1. KLiO (P4/nmm): r2SCAN+U total magnetic moment per atom 0.00 μB per atom
2. LiAl7Si2N10 (P21): r2SCAN VB1–VB2 splitting at the VBM 0.00 eV, minimum CB to CB+1 separation ΔE_min around the CBM 0.97 eV, minimum splitting between the top two valence bands near the VBM 0.00 eV, absolute CBM offset between spin channels 0.00 eV, absolute VBM offset between spin channels 0.00 eV
3. Al2SeS (R3m): LDA minimum optical phonon frequency ω_min at the Γ point (imaginary modes negative) 75.16 1/cm
4. lead bismuth telluride (Pb2Bi2Te5) (P-3m1): r2SCAN+rVV10 D_calc 7.70 g/cc, E_hull (compound itself excluded from the hull) 68 meV per atom, E_coh per atom 2.95 eV per atom, DOS at the Fermi level 0.07 per eV per atom; vs experiment: Pb2Bi2Te5 (Pb2Bi2Se5 type, P-3m1): density = 8.1 g/cm³ (film, from lattice parameters, electron diffraction)
5. zinc-blende indium monophosphide: r2SCAN+rVV10 total magnetic moment per atom 0.00 μB per atom
6. NaIn (Fd-3m): PBEsol a 7.312 Å, D_calc 4.683 g/cc, nearest-neighbor distance averaged over all atoms 3.166 Å; vs experiment: a = 7.332 Å (NaTl type, 300 K), density = 4.7 g/cm³ (B32)
7. orthorhombic perovskite lanthanum indium oxide(001) surface, 5.8 Å thick film: PBE surface IP 4.90 eV
8. intermetallic Th3Pd4Cu4 (Immm): PBEsol total magnetic moment per atom 0.00 μB per atom
9. antifluorite disodium sulfide: PBEsol (remark: without LO-TO splitting) highest phonon wavenumber at q = 0 (without LO–TO splitting) 205 1/cm
10. strontium manganese zirconium oxide (Sr2MnZrO6) (Fm-3m): r2SCAN D_calc 5.60 g/cc, E_hull (compound itself excluded from the hull) 0 meV per atom, E_coh per atom 6.07 eV per atom
11. calcium rhodium hydride (CaRhH7) (Imm2): r2SCAN theoretical direct band gap 3.55 eV
12. EuO(OH) (R-3m): r2SCAN maximum on-site magnetic moment 5.93 μB, magnetisation μ_0M 1.41 T, lowest energy among non-FM spin configurations, referenced to FM 0.0 meV per magnetic atom
13. defect chalcopyrite cadmium indium selenide: PBE cell volume per atom 30.4 Å³/atom
14. LaBeSi (P-6m2): r2SCAN D_calc 4.77 g/cc, E_coh per atom 4.75 eV per atom, DOS at the Fermi level 0.34 per eV per atom
15. calcium beryllium arsenide (CaBe2As2) (P-3m1): HSE06+D3 total magnetic moment per atom 0.00 μB per atom
16. Mg6SiSnGe (Imm2): MACE-MPA-0+D3(BJ) (machine-learned potential) arithmetic mean of the Voigt and Reuss shear moduli 30.63 GPa, modulus of elasticity (Hill average) 77.82 GPa, highest Gamma-point phonon wavenumber of the calculated cell 300.2 1/cm, formation energy referenced to the Immm phases of Mg6SiGe2 and Mg6SiSn2 5.881 meV per atom, Poisson's ratio (Voigt–Reuss–Hill average) 0.271, polycrystalline longitudinal sound velocity 5.640 km s⁻¹
17. scandium vanadium tungsten oxide (ScVWO7) (P31c): r2SCAN total magnetic moment per atom 0.00 μB per atom
18. N2S4O4 (P1): r2SCAN+D4 D_calc 2.22 g/cc, E_hull (compound itself excluded from the hull) 340 meV per atom
19. zinc-blende BP (F-43m), +1.5% biaxial strain in the (001) plane: GW (G0W0 from PBE) theoretical band gap 1.63 eV; vs experiment: unstrained BP (F-43m): band gap = 2.1 eV
20. LiBSiO4 (I-4), +1.6% equibiaxial strain in (001), other strain components zero: PBEsol nearest-neighbor distance averaged over all atoms 1.585 Å, minimum distance from Li to its nearest neighbors 2.064 Å, maximum first-shell bond length around lithium 2.064 Å
21. double perovskite Ca2GaTaO6: r2SCAN D_calc 6.18 g/cc, E_hull (compound itself excluded from the hull) -18 meV per atom, E_coh per atom 6.25 eV per atom
22. orthorhombic osmium diboride: PBE theoretical band gap 0.00 eV; vs experiment: band gap = 0 eV (a metal, no gap)
23. NaLiTeO4 (P2/m): r2SCAN+rVV10 D_calc 4.24 g/cc, E_coh per atom 3.99 eV per atom
24. BaBeSiO4 (R3): r2SCAN cell volume per atom 13.7 Å³/atom